[MACE-MPA-0 (machine-learned potential)] wolframite-type gallium niobate: cell volume per atom = 11.1 Å³/atom; vs experiment: GaNbO4 (C2): volume 12.59 Å³/atom (diffraction)
[DFT (r2SCAN)] NaBa4B10O18ClF2 in P2_1/c, no. 14: Cl quadrupolar coupling constant CQ (absolute value) = 8.24 MHz, highest zero-field quadrupole resonance frequency of the Cl nuclei = 4.12 MHz, Vzz(F) = 1.77 ×10²¹ V/m², asymmetry parameter of the electric field gradient at F = 0.90
[PET-OMAD-S (machine-learned potential)] YAgAu2 in P4/mmm, no. 123: lowest ω_opt(Γ) (< 0 if imaginary) = 26.79 cm^-1
[DFT (r2SCAN)] Mg2PdBi in P4/mmm (remark: metallic, and in good metals electrons carry most of the heat): K/G = 4.81, longitudinal sound velocity vL = 3.31 km/s, transverse speed of sound = 1.33 km/s, average speed of sound = 1.51 km/s, T_Debye = 163 K, κph,min = 0.44 W m-1 K-1
[r²SCAN with HSE06 band edges] cubic Y2O3 in Ia-3, C on O's site (remark: further charges may be stable): photoluminescence linewidth at room temperature for recombination of a valence-band hole with the defect in charge state 0 = 0.71 eV
[DSH] ThNAt in P4/nmm, neutral Th vacancy, 24-atom cell: calculated largest energy gap near the Fermi level = 1.681 eV, calculated highest occupied to lowest unoccupied eigenvalue gap = 0.000 eV, net μ_spin per cell = 4 μ_B, largest single-site spin moment (m_max) = 0.524 μ_B
[DFT (r2SCAN)] nickel diantimonide in contact with diamond (100): interfacial energy per unit area (γ_int) = 4.37 J/m²
[r²SCAN+rVV10] C17H11NO4 in P-1, no. 2: formation energy relative to the convex hull = 210 meV atom⁻¹, cohesion energy = 5.46 eV/atom, ρ_calc = 1.60 g/cm^3
[r²SCAN+rVV10] melt-quenched amorphous In0.58Ga0.24Mg0.18O1.41 (remark: a learned potential made the glass; this method failed its lab check; its conductivities tend to be low): κAF at 100 K = 0.434 W m-1 K-1, κAF at 150 K = 0.580 W m-1 K-1, κAF at 200 K = 0.682 W m-1 K-1, κAF at 250 K = 0.753 W m-1 K-1, κAF at 400 K = 0.861 W m-1 K-1, κAF at 500 K = 0.893 W m-1 K-1
[DFT (r2SCAN)] VRh2 in Pnma, no. 62: Vzz(V) = 2.68 ×10²¹ V/m², asymmetry parameter of the electric field gradient at V = 0.09, V quadrupolar coupling constant CQ (absolute value) = 3.36 MHz, highest zero-field quadrupole resonance frequency of the V nuclei = 0.720 MHz
[DFT-PBEsol] Fe2Zn2OS3 in C222, no. 21: calculated bandgap energy = 0.00 eV
[DFT (r2SCAN)] Sc3Zn4Ga4 in Immm: Ga 4p orbital occupancy per atom = 2.9, mean energy of the filled gallium 4p states measured from the Fermi level = -3.19 eV